First-principles data

Crystal & Symmetry & Method & Result & experimental value \\
\hline
orthorhombic CsLu$_{7}$Se$_{11}$ & Cmce & LAK & calculated smallest valence-to-conduction band separation at the same k-point 2.26 eV & - \\
tetragonal aluminium phosphate (AlPO$_{4}$) & I-4 & r²SCAN+rVV10 & atomic volume 14.8 Å³/atom & volume 12.94 Å³/atom (diffraction) \\
cubic Laves phase HfZn$_{2}$ & - & AM05 & longitudinal velocity of sound 4.46 km s⁻¹; shear wave velocity 2.50 km s⁻¹; T$_{D}$ 330 K & Debye temperature 289 K (cubic Laves, MgCu2 type, calorimetric, low-temperature heat capacity) \\
tetragonal BaLa$_{2}$S$_{4}$ & I-42d & r²SCAN+rVV10 & mean Ba Bader volume 24.0 Å^3; mean La Bader volume 21.0 Å^3; mean S Bader volume 27.8 Å^3 & - \\